Simulation summary

| compound | symmetry | case | functional | result | observed |
|---|---|---|---|---|---|
| OsSbP | P21/c | element: Sb | a learned potential, harmonic, on a structure that the potential relaxed and DFT didn't | MLIP ratio of the top to the bottom of the first phonon gap (1 if gapless) 1.03; vibrational zero-point energy calculated with a machine learning force field 41.8 meV atom⁻¹; vibrational entropy at 298 K by a learned potential 81.6 J/(mol K); average vibrational frequency of Sb from a machine-learning potential 172 cm-1; single-axis rms vibrational amplitude of antimony at 298 K with a machine learning interatomic potential 0.057 angstrom | - |
| magnesium antimonate (MgSb2O6) | P42/mnm | - | a learned potential, harmonic, on a structure that the potential relaxed and DFT didn't | MLIP ratio of the top to the bottom of the first phonon gap (1 if gapless) 1.07; vibrational zero-point energy calculated with a machine learning force field 80.4 meV atom⁻¹; vibrational entropy at 298 K by a learned potential 133.2 J/(mol K) | standard entropy 139.3 J/(mol K) (bystromite (tetragonal), powder, 298 K, relaxation calorimetry) |